First-principles data

P-4m2 AlGaAs2(100) [zincblende (110)] on F-43m AlAs(110) by r2SCAN+rVV10 (remark: not checked against measurements) -> valence offset (film less substrate) 0.28 eV, conduction offset (film less substrate) -0.02 eV
SrMo6Se8 (space group R-3), Te-on-Se substitution (3-fold site), 1 out of 16 by PBEsol+DMFT -> largest lasting moment of a d shell in the paramagnet 0.137 μB, largest instantaneous moment of a d shell 1.725 μB
Zr2NbC3 (space group I4/mmm) by DFT-LDA -> volume 11.8 Å³ per atom
PbBi7O8Cl8 (space group I4mm) by HSE06+D3 -> magnetic moment 0.00 μB per atom
Mg2ZrN2 (space group P-3m1), under uniaxial strain of -3% in the [0001] direction, other dimensions fixed by GGA-PBEsol -> calculated band gap 0.00 eV
Y5In3 (space group Cmmm) by r²SCAN -> resistivity times mean free path along worst axis 64.6 ×10⁻¹⁶ Ω m²
Sc2CrC3 (space group Pbam) by r²SCAN -> volume 11.1 Å³ per atom; vs experiment: volume = 11.17 Å³/atom (diffraction)
junction between KNbxSb1−xO3 (x = 0.5) and BaZrxTi1−xO3 (x = 0.25) grown on KNb0.5Sb0.5O3(001) by a dielectric-dependent hybrid + spin-orbit coupling (remark: this method failed a lab check: barrier for electrons) -> electron barrier from the first layer into the second -0.799 eV
BiScSe3 (space group P21/m) by r2SCAN + spin-orbit coupling -> valence spin splitting 0.00 meV, valence spin splitting coefficient α 0.00 eV Å, conduction spin splitting 0.00 meV, conduction spin splitting coefficient α 0.00 eV Å
ScZr4Pt5Sn5 (space group R3m) by r²SCAN -> formation energy -1.14 eV per atom
SnGe3S4 (space group Pm) by r2SCAN+rVV10 -> lowest optical phonon at the zone centre (negative if imaginary) 44.83 cm⁻¹
FeNi2PdPt (space group P21/m) by r²SCAN -> site moments (Fe) 3.27 μB, site moments (Pd) 0.31 μB, site moments (Pt) 0.35 μB
Lu(SeO3)F (space group P21/m), O vacancy, Wyck. 2e, frac. coords [0.08, 0.25, 0.47] by r2SCAN with HSE06 band edges (remark: further charges may be stable) -> transition level above valence band (+2/+1) 1.27 eV, transition level below conduction band (+2/+1) 4.14 eV, transition level above valence band (+1/0) 2.08 eV, transition level below conduction band (+1/0) 3.33 eV
chalcopyrite MgSiN2 (space group I-42d), uniaxial [110] strain of +3% by GGA-PBEsol -> lowest optical phonon at the zone centre (negative if imaginary) 272.1 cm⁻¹, mean lattice thermal conductivity at 300 K 49.16 W/(m K), lattice thermal conductivity across the c axis at 300 K 52.40 W/(m K), lattice thermal conductivity along the c axis at 300 K 42.70 W/(m K), mean lattice thermal conductivity at 300 K with a single isotope of each element 51.66 W/(m K); vs experiment: unstrained MgSiN2 (Pna21): thermal conductivity = 23 W/(m K) (polycrystal, 300 K), thermal conductivity = 23 W/(m K) (ceramic, 300 K), thermal conductivity = 21.9 W/(m K) (ceramic)
CrP2O7 (space group P21) by HSE -> free path beyond which half of the heat is carried at 300 K by the Boltzmann equation in HSE06 16.2 nm, share of the heat-carrying phonons' scattering that is by four-phonon collisions at 300 K by the Boltzmann equation in HSE06 20.6 %
monazite-type ThSiO4 by HSE -> calculated least direct gap 7.03 eV, calculated band gap with spin-orbit coupling 6.93 eV, calculated least direct gap with spin-orbit coupling 7.03 eV
Sc4SbSe2 (space group Cmcm) by r²SCAN -> electrons per atom (filled shells, Se 4p) 4.7, band centre from the Fermi level (filled shells, Se 4p) -5.26 eV
BaAu4Al4 (space group P42/nmc) by r²SCAN -> states at the Fermi level 0.39 per eV per atom
Zr4AuC2 (space group Cmcm) by r²SCAN -> elastic constant (C11) 304 GPa, elastic constant (C12) 127 GPa, elastic constant (C13) 99.3 GPa, elastic constant (C22) 271 GPa, elastic constant (C23) 110 GPa, elastic constant (C33) 278 GPa
TaCoB4 (space group P6/mmm) by r²SCAN -> states at Fermi level with spin-orbit coupling 0.17 per eV per atom, cohesive energy with spin-orbit coupling 6.51 eV/atom
SrZnGaGe2 (space group I-4m2) by r²SCAN -> mean interband ε2 from 800 to 2500 nm 24
BaWO4 (space group P21/c), interstitial Ba by r2SCAN with HSE06 band edges (remark: further charges may be stable) -> zero phonon line (hole capture at charge +1) 3.85 eV, relaxation energy (hole capture at charge +1) 0.92 eV, mean phonon energy (hole capture at charge +1) 78 meV, lower bound on the Huang Rhys factor (hole capture at charge +1) 11.8, classical barrier to nonradiative capture (hole capture at charge +1) 2.34 eV, emission peak if radiative (hole capture at charge +1) 2.93 eV
Tb2Al3Si2 (space group C2/m), (010) surface, terminated by Tb2Al3Si2 over Tb2Al3Si2 by r²SCAN -> work function 3.90 eV
TiNb3Ru4 (space group P4/mmm) by r²SCAN -> mean Bader basin volume (Ti) 9.1 Å³, mean Bader basin volume (Nb) 13.4 Å³, mean Bader basin volume (Ru) 18.7 Å³
Sc4BiPSe2 (space group P2/m) by r²SCAN -> electrons per atom (filled shells, P 3p) 4.1, band centre from the Fermi level (filled shells, P 3p) -3.54 eV, electrons per atom (filled shells, Se 4p) 4.8, band centre from the Fermi level (filled shells, Se 4p) -4.75 eV
TlCu4F7 (space group Immm) by r²SCAN -> magnetisation 0.15 T, spin polarisation at Fermi level -100 %
Sr2LaPd9 (space group P63/mmc) by r²SCAN -> states at the Fermi level 0.53 per eV per atom
C12H16I3KMnO15 (space group P1) by r2SCAN+U+rVV10 -> electron mass (at 20° from [101]) 5.9 m_e, electron mass (at 15° from [10−1]) 24 m_e
BaFeRhO6 (space group P312) by r2SCAN+U -> electron density of states mass 27 m_e, effective density of conduction states at 300 K 3.4e+21 per cm³, distance to the next conduction band of its spin 0.00 eV, hole mass 19 m_e, hole density of states mass 15 m_e, effective density of valence states at 300 K 1.5e+21 per cm³
Cu2CdI2Br2 (space group P2) by r2SCAN+rVV10 -> field gradient Vzz (Cd) -1.46 ×10²¹ V/m², field gradient's asymmetry (Cd) 0.79, field gradient Vzz (I) -26.1 ×10²¹ V/m², field gradient's asymmetry (I) 0.65, quadrupole coupling size (I) 434 MHz, highest NQR line (I) 121 MHz
Hf3O3N2 (space group Cmcm), start: r²SCAN by GW (G₀W₀@r2SCAN) -> calculated band gap 4.98 eV
LaCu2Ge2 (space group I4/mmm), (103) surface by r²SCAN -> adsorption energy of whole NH3 in r2SCAN -0.83 eV